TaTi₂Mo₃ (space group P4/mmm)
functional: HSE06 hybrid DFT
calculated VBM–CBM gap: 0.0 eV

Ni3AuN (space group Cmmm)
functional: r2SCAN meta-GGA
calculated VBM–CBM gap: 0.0 eV

Bi₃ScMo₂O₁₂ (space group C2/c)
functional: HSE06 hybrid DFT
calculated VBM–CBM gap: 3.9 eV

EuHf(PO₄)₂ (space group C2/m)
functional: r2SCAN meta-GGA
calculated VBM–CBM gap: 0.8 eV

FrRaBi (space group Pnma)
functional: r2SCAN+rVV10
calculated VBM–CBM gap: 0.5 eV

Sr3Y8CuF32 (space group P1)
functional: r2SCAN0
calculated VBM–CBM gap: 6.7 eV

SrGe₆N₈ (space group Imm2)
functional: DD-r2SCANH with spin-orbit coupling
calculated VBM–CBM gap: 4.8 eV

BaAlCl5 (space group C2/c)
functional: r2SCAN+rVV10
calculated VBM–CBM gap: 5.3 eV

ScGaAl2N4 (space group C2/m)
functional: DFT (PBEsol)
calculated VBM–CBM gap: 1.8 eV

Na₂AuSb (space group Cmcm)
functional: HSE06 hybrid DFT
calculated VBM–CBM gap: 0.7 eV

C8H8O3 (space group Cc)
functional: r2SCAN+rVV10
calculated VBM–CBM gap: 3.4 eV

CsEr₂Ag₃Te₅ (space group Cmcm)
functional: HSE06 hybrid DFT
remark: 4f levels left out
calculated VBM–CBM gap: 1.7 eV

GaAl3N4 (space group Amm2), -1% uniaxial strain along [100]
functional: evGW0@PBEsol
calculated VBM–CBM gap: 4.6 eV
experimental value: Al0.75Ga0.25N (alloy, wurtzite, P63mc): band gap = 5.25 eV (film, 300 K, deep-UV photoluminescence)

Ca2Pt2Zn (space group Immm)
functional: HSE06 hybrid DFT
calculated VBM–CBM gap: 0.0 eV

P₂O₅ (space group C2/c)
functional: GW (G0W0@r2SCAN)
calculated VBM–CBM gap: 9.2 eV
experimental value: P2O5 (amorphous): optical gap = 8.6 eV (UV absorption edge)

BaCu₂GeS₄ (space group P3₁21)
functional: HSE06 hybrid DFT
calculated VBM–CBM gap: 2.5 eV
experimental value: band gap = 2.47 eV (powder)